MgGe2B12 (C2/m) was studied in r2SCAN+rVV10, where its net magnetic moment equals 0.00 μB/atom. P4/nmm WO3(001) with a P-4m2 Ga2AsP(001) [zincblende (100)] overlayer was studied in r2SCAN+rVV10, where its work of separation equals 0.85 J/m², its shortest distance across equals 1.87 Å and its interface dipole equals -1.71 eV. Within r2SCAN+U, Cs2SrEuSb2 (P-4m2) is found to have a Neel temperature of 14 K, a mean field temperature of 28 K, a Curie Weiss temperature of -30 K, a magnon bandwidth of 2.1 meV and a fastest magnon speed of 1.3 km/s. orthorhombic AlV4Ti (Cmmm, #65) was studied in r2SCAN, where its electrons per atom (filled shells, Ti 3d) equals 2.9, its band centre from the Fermi level (filled shells, Ti 3d) equals -1.49 eV, its electrons per atom (filled shells, V 3d) equals 3.9, its band centre from the Fermi level (filled shells, V 3d) equals -1.66 eV, its electrons per atom (filled shells, Al 3p) equals 2.7 and its band centre from the Fermi level (filled shells, Al 3p) equals -2.69 eV. monoclinic Zn2Ba2ClF7 (P2_1/m, #11) was studied in r2SCAN, where its elastic constant (C44) equals 38.8 GPa, its elastic constant (C55) equals 24.1 GPa, its elastic constant (C66) equals 23.5 GPa, its elastic constant (C15) equals 5.5 GPa, its elastic constant (C25) equals -1.7 GPa and its elastic constant (C35) equals -9.3 GPa. Within PBEsol+D3(BJ), cubic K6OSI2 (Fm-3m, #225) is found to have a volume of 32.1 Å³/atom. monoclinic ScYSeS (Cm, #8) was studied in PET-OMat-S (machine-learned potential), where its transverse speed of sound in a polycrystal equals 3.188 km/s and its elastic Debye temperature equals 381.7 K. Within r2SCAN+SOC, mobile electrons in tetragonal Ca11Si4O18S (I4/mmm, #139) is found to have a Seebeck coefficient at 900 K (doping 1e+18 per cm³) of -542 μV/K, a Seebeck coefficient at 900 K (doping 1e+19 per cm³) of -345 μV/K and a Seebeck coefficient at 900 K (doping 1e+20 per cm³) of -162 μV/K. Within r2SCAN+rVV10, non-crystalline SiB (atomic ratio Si:B = 46:54, density 2.346 g/cm³) (remark: a learned potential made the glass) is found to have a Young's modulus of 165.370 GPa, a mean coordination of 4.913, a mean bond length of 2.027 Å, a formation energy of 0.309 eV/atom and a pressure of -3.430 GPa. orthorhombic InAu2Sr6 (Immm, #71) was studied in r2SCAN, where its mean Bader basin volume (Sr) equals 26.8 Å³, its mean Bader basin volume (Au) equals 46.1 Å³ and its mean Bader basin volume (In) equals 67.8 Å³. Within r2SCAN, rhombohedral ScKO2 (R-3m, #166) is found to have an electron Frohlich coupling of 2.70, an electron polaron binding of 200 meV, an electron polaron mass of 1.5 m_e, a hole Frohlich coupling of 3.67, a hole polaron binding of 272 meV and a hole polaron mass of 4.5 m_e. Within r2SCAN, tetragonal SnCsCl3 (I4/mcm, #140) is found to have a volume of 34.2 Å³/atom. Experimentally, SnCsCl3 (Pm-3m) has a volume of 33.35 Å³/atom (diffraction). trigonal ordered PtS0.75Se0.75Te0.5 (P3m1, #156) was studied in HSEsol, where its computed smallest direct gap equals 1.253 eV. Within r2SCAN+U, σ-Ni2P2O7 is found to have a largest spin moment within a sphere of 1.74 μB and a best other order less best altermagnet of -3.1 meV per magnetic atom. Ta4Ag7PdCu4 (I4mm) was studied in MACE-MPA-0 (machine-learned potential), where its shear modulus (Hill average) equals 37.77 GPa, its Young's modulus (Hill average) equals 102.8 GPa, its highest zone-centre vibration of the computed cell equals 182.0 cm⁻¹, its energy of mixing from TaAg2Cu and TaPd2Cu in the P4/mmm structure equals 3.021 meV/atom, its Poisson's ratio (Hill average) equals 0.360 and its longitudinal speed of sound in a polycrystal equals 3.817 km/s. Within r2SCAN, ZrMoSi (Pnma) is found to have a formation energy of -0.76 eV/atom.